First-principles data

r2SCAN meta-GGA run on Rb2IrCl2F4 (C2/m, monoclinic) finished: calculated smallest valence-to-conduction band separation at the same k-point = 0.77 eV
HSE06 hybrid DFT run on GeMo2O8 (P2/c) finished: calculated smallest valence-to-conduction band separation at the same k-point = 4.04 eV, calculated fundamental gap including spin–orbit effects = 3.91 eV, calculated density = 5.32 g/cm3, E_compound − E_competing phases = 110 meV/atom
HSE06 hybrid DFT run on cobalt(II) orthoborate (P21212, orthorhombic) finished: calculated smallest valence-to-conduction band separation at the same k-point = 4.35 eV
G0W0@r2SCAN run on weissbergite (TlSbS2) (P-1), on the r2SCAN+rVV10 structure finished: calculated smallest valence-to-conduction band separation at the same k-point = 2.17 eV; vs experiment: smallest direct gap = 1.69 eV (300 K, reflectivity)
HSE06 hybrid DFT run on Cs3NbBr7 (Cm) finished: calculated smallest valence-to-conduction band separation at the same k-point = 1.62 eV
HSE06 hybrid DFT run on Cs2CuSb (Cmcm, orthorhombic) finished: calculated smallest valence-to-conduction band separation at the same k-point = 1.98 eV, calculated fundamental gap including spin–orbit effects = 1.88 eV, calculated minimum direct band gap with spin-orbit coupling = 1.98 eV
HSE06 hybrid DFT run on Sr3CuPtO6 (C2/c) finished: calculated smallest valence-to-conduction band separation at the same k-point = 3.32 eV, calculated fundamental gap including spin–orbit effects = 3.23 eV
HSE06 hybrid DFT run on olivine-type dicalcium germanate finished: calculated smallest valence-to-conduction band separation at the same k-point = 5.55 eV, calculated fundamental gap including spin–orbit effects = 5.45 eV
HSE06 hybrid DFT run on orthorhombic dysprosium orthochromite (remark: 4f levels left out) finished: calculated smallest valence-to-conduction band separation at the same k-point = 4.50 eV; vs experiment: band gap = 3.28 eV (powder, UV-Vis diffuse reflectance)
HSE06 hybrid DFT run on V2Mo4O17 (P-1, triclinic) finished: calculated smallest valence-to-conduction band separation at the same k-point = 2.65 eV
GW (G0W0@r2SCAN) run on tripotassium phosphide (P63/mmc, hexagonal) finished: calculated smallest valence-to-conduction band separation at the same k-point = 1.16 eV, Z(VBM) = 0.67, renormalisation factor Z at the conduction-band minimum = 0.75
HSE06 hybrid DFT run on Mg2GaNbN4 (Pmn21, orthorhombic) finished: calculated smallest valence-to-conduction band separation at the same k-point = 4.27 eV, calculated fundamental gap including spin–orbit effects = 4.15 eV
HSE06 hybrid DFT run on stannite-type Cu2CdSnTe4 finished: calculated smallest valence-to-conduction band separation at the same k-point = 0.71 eV, calculated fundamental gap including spin–orbit effects = 0.46 eV, calculated minimum direct band gap with spin-orbit coupling = 0.46 eV
HSE06 hybrid DFT run on K2Pb2Te3 (C2/c, monoclinic) finished: calculated smallest valence-to-conduction band separation at the same k-point = 1.17 eV, calculated fundamental gap including spin–orbit effects = 0.64 eV
r2SCAN+rVV10 run on NaAcOBr2 (P4/nmm, tetragonal) finished: calculated smallest valence-to-conduction band separation at the same k-point = 4.80 eV, calculated fundamental gap including spin–orbit effects = 4.64 eV
HSE06 hybrid DFT run on M'-lutetium orthotantalate (P2/c, monoclinic) finished: calculated smallest valence-to-conduction band separation at the same k-point = 6.12 eV, calculated fundamental gap including spin–orbit effects = 5.75 eV, calculated minimum direct band gap with spin-orbit coupling = 6.06 eV